First-principles data

Calculations on FeB-type TiB with r²SCAN yield an electron–phonon coupling constant λ of 0.29, a relative contribution of the three lowest phonon branches to λ of 24 %, a superconducting T_c of 0.00 K, a superconducting Tc from anisotropic theory of 0.00 K, an electronic heat capacity coefficient renormalised by electron-phonon coupling of 2.8 mJ/(K² mol of formula units) and a spin-summed density of states at the Fermi energy of 0.45 per eV per atom. As measured, it has a Sommerfeld coefficient of 2.96 mJ/(mol K²).
With PBEsol+SOC, we obtain for L11 CuPt an electron–phonon coupling constant λ of 0.15, a relative contribution of the three lowest phonon branches to λ of 64 %, a superconducting T_c of 0.00 K, a superconducting Tc from anisotropic theory of 0.00 K, an electronic heat capacity coefficient renormalised by electron-phonon coupling of 2.2 mJ/(K² mol of formula units) and a spin-summed density of states at the Fermi energy of 0.40 per eV per atom. As measured, CuPt (Fm-3m) has a Sommerfeld coefficient of 1.65 mJ/(mol K²) (disordered).
With r²SCAN, we obtain for Ti2AlN (titanium aluminum nitride) (space group R3m, rhombohedral) an electron–phonon coupling constant λ of 0.27, a relative contribution of the three lowest phonon branches to λ of 27 %, a superconducting T_c of 0.00 K, a superconducting Tc from anisotropic theory of 0.00 K, an electronic heat capacity coefficient renormalised by electron-phonon coupling of 5.2 mJ/(K² mol of formula units) and a spin-summed density of states at the Fermi energy of 0.43 per eV per atom. As measured, Ti2AlN (MAX phase, P63/mmc) has a Sommerfeld coefficient of 5.92 mJ/(mol K²) (low-temperature heat capacity).
Calculations on α-MoSi2 with r²SCAN yield an electron–phonon coupling constant λ of 0.08, a relative contribution of the three lowest phonon branches to λ of 40 %, a superconducting T_c of 0.00 K, a superconducting Tc from anisotropic theory of 0.00 K, an electronic heat capacity coefficient renormalised by electron-phonon coupling of 0.52 mJ/(K² mol of formula units) and a spin-summed density of states at the Fermi energy of 0.07 per eV per atom. When MoSi2 (I4/mmm) is measured, the Sommerfeld coefficient is 0.57 mJ/(mol K²) (low-temperature specific heat).
With r²SCAN, we obtain for α-WC an electron–phonon coupling constant λ of 0.16, a relative contribution of the three lowest phonon branches to λ of 45 %, a superconducting T_c of 0.00 K, a superconducting Tc from anisotropic theory of 0.00 K, an electronic heat capacity coefficient renormalised by electron-phonon coupling of 0.74 mJ/(K² mol of formula units) and a spin-summed density of states at the Fermi energy of 0.14 per eV per atom. In the lab, it shows a Sommerfeld coefficient of 0.79 mJ/(mol K²). In the lab, WC (fcc, Fm-3m) shows a superconducting temperature of 10 K.
Calculations on pyrite-type Bi2Pt with r²SCAN yield an electron–phonon coupling constant λ of 0.23, a relative contribution of the three lowest phonon branches to λ of 19 %, a superconducting T_c of 0.00 K, a superconducting Tc from anisotropic theory of 0.00 K, an electronic heat capacity coefficient renormalised by electron-phonon coupling of 2.4 mJ/(K² mol of formula units) and a spin-summed density of states at the Fermi energy of 0.28 per eV per atom. As measured, Bi2Pt (Pa-3) has a superconducting temperature of 0.15 K (β) and a Sommerfeld coefficient of 2.001 mJ/(mol K²) (by relaxation calorimetry, on a single crystal).
With r²SCAN, we obtain for D023-ZrGa3 (space group I4/mmm) an electron–phonon coupling constant λ of 0.27, a relative contribution of the three lowest phonon branches to λ of 20 %, a superconducting T_c of 0.00 K, a superconducting Tc from anisotropic theory of 0.00 K, an electronic heat capacity coefficient renormalised by electron-phonon coupling of 2.5 mJ/(K² mol of formula units) and a spin-summed density of states at the Fermi energy of 0.21 per eV per atom. As measured, ZrGa3 (tetragonal, I4/mmm) has a Sommerfeld coefficient of 2.5 mJ/(mol K²).
With PBEsol+SOC, we obtain for ThCr2Si2-type Ir2YSi2 an electron–phonon coupling constant λ of 0.32, a relative contribution of the three lowest phonon branches to λ of 27 %, a superconducting T_c of 0.00 K, a superconducting Tc from anisotropic theory of 0.00 K, an electronic heat capacity coefficient renormalised by electron-phonon coupling of 6.6 mJ/(K² mol of formula units) and a spin-summed density of states at the Fermi energy of 0.42 per eV per atom. In experiments on Ir2YSi2 (P4/nmm), the superconducting temperature is 2.52 K (by heat capacity, on a polycrystal) and the Sommerfeld coefficient is 8 mJ/(mol K²) (from the heat capacity, on a polycrystal).